Simulation summary

Crystal; Symmetry; Case; observed; Functional; Remark; Result
Zr2P3NO13; No. 9; start: HSE06; -; GW (G₀W₀@HSE06); -; computed E_g 4.95 eV
MgBeSi2P4; No. 82; -; -; r2SCAN; -; bulk modulus K 88 GPa
RbNa3Ag8; P3m1; spin-orbit: if heavy; -; r2SCAN with the coupling to phonons; -; Sommerfeld coefficient γ (r2SCAN, SOC-corrected where applicable) 9.50 mJ/(mol K²)
ZnInAsTe; No. 160; Te-on-As antisite defect (Te_As), in the growth limit that most favours this defect; -; r2SCAN+rVV10 with HSE06 band edges; -; "formation energy in the +1 charge state with the Fermi level at the valence band maximum -0.42 eV; formation energy in the 0 charge state with the Fermi level at the valence band maximum 0.59 eV"
SnCd4Se5; No. 82; -; -; PET-OMAD-S (machine-learned potential); -; V/N 29.8 A^3/atom
Al2SiO4F2; Pnma; at 600 K; -; r2SCAN; -; "cutoff frequency for 50% of the phonon heat transport in 100 nm grains 134 cm^-1; cutoff frequency for 90% of the phonon heat transport in 100 nm grains 394 cm^-1"
Ca2MgIn5; No. 139; -; -; r2SCAN; -; "CIELAB lightness L* 93; CIELAB a* (+ red, − green) -1; colour coordinate b* 2; CIE 1976 a,b chroma 3"
Rb2UCl5F; No. 8; -; -; HSE06; -; computed E_g 3.39 eV
YCu4Sn; No. 216; -; -; r2SCAN; -; "4d-projected local density of states at the Fermi level per eV per yttrium atom 1.09; 3d-projected local density of states at the Fermi level per eV per copper atom 0.12; 5s-projected local density of states at the Fermi level per eV per tin atom 0.20; 5p-projected local density of states at the Fermi level per eV per tin atom 0.28"
NaMn3(CO3)4; R32; -; -; HSE06; -; computed energy gap for one spin direction 6.21 eV
elpasolite Cs2NaBiF6(110) surface; -; outermost layer a half layer of F, subsurface Cs2NaBiF2, from the bulk band edges; -; r2SCAN; -; surface ionization potential (IP) 6.88 eV
ordered Sn0.5Ge0.5O2; No. 65; -; -; PBEsol, with HSE06's band energies; -; "percentage of n-type resistivity due to acoustic-phonon scattering, rounded to the nearest 5% 5 %; τ_m (electrons) 56 fs; mobility of electrons along the most favourable axis, calculated with full matrix elements 480 cm²/Vs; magnitude of the Seebeck coefficient at an electron concentration of 10¹⁸ cm⁻³ in that model 260 μV K⁻¹; HSE06 electron DOS effective mass 0.24 m_e; weighted electron mobility μ(m*_DOS/m_e)^(3/2) 47 cm²/Vs"
Zr2NbH6; No. 71; -; -; the RPA on the volume (on r2SCAN's orbitals); -; RPA atomic volume 8.60 A^3/atom
Al2BiAs(101) surface; No. 122; outermost layer a half layer of Al, subsurface Bi, from the bulk band edges; -; HSE06; -; CBM depth below vacuum 3.94 eV
BaAgBi1−xPx (x = 0.5); No. 194; random solid solution; -; HSE06; -; separation between the VBM and the conduction-band M valley 0.58 eV
HgBeS2(101) surface; No. 122; outermost layer a half layer of S, subsurface Hg; -; r2SCAN; -; "average surface energy of the two slab faces 0.61 J/m^2; filled surface-state level above E_v 0.66 eV; average isotropic surface stress (positive = tensile) -0.2 N/m"
MoPd6Pt2; No. 12; -; -; r2SCAN; -; "shear modulus of elasticity 80.3 GPa; tensile modulus 215 GPa; Poisson ratio (ν) 0.34; volumetric mass density 13.9 g cm⁻³; bulk modulus 218 GPa; universal anisotropic index 0.62"
Sc2Zr3Ge4; No. 14; -; -; r2SCAN; -; total magnetic moment per atom 0.00 μB/atom
KTlSe3; Cmc21; -; -; r2SCAN+rVV10; -; "average QTAIM charge of K 0.80 e; average QTAIM charge of Tl 0.55 e; average QTAIM charge of Se -0.45 e"
AlSiP; No. 156; temperature: 300 K; -; r2SCAN; -; "intragranular κ_lat along the a axis (grain size 100 nm) 35 W/(m K); intragrain lattice thermal conductivity along b for a grain size of 100 nm 35 W/(m K); κ_L along c in a single 100 nm grain 26 W/(m K)"
Bi17W3O34; No. 1; -; -; r2SCAN+U+rVV10; -; E_form -1.55 eV atom⁻¹
ε-FeSi-type nickel monosilicide; -; uniaxial [111] strain of -1.2%; NiSi (Pnma): highest zone-centre phonon 398 cm⁻¹ (film, Raman scattering at room temperature); PBEsol; without LO-TO splitting; highest phonon wavenumber at q = 0 (without LO–TO splitting) 390 cm^-1
TaPd5; No. 12; -; -; r2SCAN; -; "elastic stiffness constant C11 324 GPa; elastic stiffness constant C12 170 GPa; elastic stiffness constant C13 137 GPa; elastic stiffness constant C22 314 GPa; elastic stiffness constant C23 145 GPa; elastic stiffness constant C33 373 GPa"
stack of two SiH monolayers; -; -; -; r2SCAN+rVV10; this method failed a lab check: normal stiffness; k_n 22.6 GPa/nm
cubic indium sesquioxide; -; Mg-Si pair (Mg_In–Si_In); -; HSE06; -; "ε(+/0) − E_v 0.98 eV; E_c − ε(+/0) 1.62 eV"
Ag3Sb; No. 59; -; formation enthalpy 1.13 kJ/mol (powder, EMF of galvanic cells); OFR2; -; E_form 0.05 eV atom⁻¹
InGaS3; No. 1; -; -; r2SCAN+rVV10; -; "hole effective mass at 2° from the a* axis 3.0 m_e; hole effective mass m_h* at 10° from [001] 7.7 m_e; m_h* (18° from b) 9.6 m_e"
NbWSi2C4; P3m1; -; -; r2SCAN; -; electronic DOS in a window of about ±0.2 eV centered on the Fermi energy 0.319 states/eV per atom
Na2NiOsO6; P21/c; -; -; r2SCAN+U; -; "electron effective mass at 11° from the normal to the bc plane 1.8 m_e; electron effective mass along b 2.6 m_e; electron m* at 11° relative to the c axis 6.4 m_e"
Cu2ZnSiS4(010)/hexagonal MoTe2(0001); -; -; -; r2SCAN+rVV10; -; "work of separation 0.354 J/m^2; d_min (film–substrate) 2.83 Å; dipole potential step across the interface 0.516 eV"
Zr4Ni; No. 2; -; -; r2SCAN; -; "elastic stiffness constant C44 30.5 GPa; elastic stiffness constant C55 26.9 GPa; elastic stiffness constant C66 28.8 GPa; elastic stiffness constant C14 1.2 GPa; elastic stiffness constant C15 -0.6 GPa; elastic stiffness constant C16 -4.8 GPa"
EuPdIn4; No. 63; -; -; r2SCAN; -; bulk modulus K 61 GPa